DFT results

rhombohedral CaNi4O8 (R-3m) was studied in r²SCAN+U, where its Neel temperature equals 2.7 K, its mean field temperature equals 6.6 K and its Curie Weiss temperature equals -14 K.
When Cs3Fe2Cl9 (P63/mmc) is measured, the Néel temperature is 5.4 K (roughly, by neutron diffraction, on a powder). Within r²SCAN+U+rVV10, trigonal Cs3Fe2Cl9 (P-3m1) is found to have a Neel temperature of 100 K, a mean field temperature of 218 K, a Curie Weiss temperature of -278 K, a magnon bandwidth of 21 meV, a fastest magnon speed of 9.0 km/s and a slowest magnon speed of 5.8 km/s.
tetragonal Ti4RhPd3 (P4/mmm) was studied in r2SCAN meta-GGA, where its Neel temperature equals 128 K, its Curie Weiss temperature equals 211 K and its magnon bandwidth equals 512 meV.
Within r2SCAN meta-GGA, tetragonal CrCo2Zn2 (I4/mmm) is found to have a Neel temperature of 304 K, a mean field temperature of 410 K, a magnon bandwidth of 275 meV, a fastest magnon speed of 25 km/s and a slowest magnon speed of 18 km/s.